DFT results

[GGA-PBEsol] Ba2SrMoO6 [P21/c]: formation energy = -2.71 eV/atom
[r²SCAN+rVV10] 2H-tantalum disulfide [P6_3/mmc]: formation energy = -1.21 eV/atom [experiment: formation enthalpy = -354 kJ/mol (powder, Kubaschewski's thermochemical tables)]
[PBEsol+D3(BJ)] K8TeSe3 [Pm-3m]: formation energy = -1.19 eV/atom
[r²SCAN] B2Na3Pt13 [P6/mmm]: formation energy = -0.27 eV/atom
[r²SCAN] B3Ir4Lu3Ni2 [C2]: formation energy = -0.74 eV/atom
[r²SCAN] AlAsZr4 [I4mm]: formation energy = -0.67 eV/atom
[GGA-PBEsol] NbTaW2 [P4/mmm]: formation energy = -0.07 eV/atom
[GGA-PBEsol] AuInPdSb [P3m1]: formation energy = -0.33 eV/atom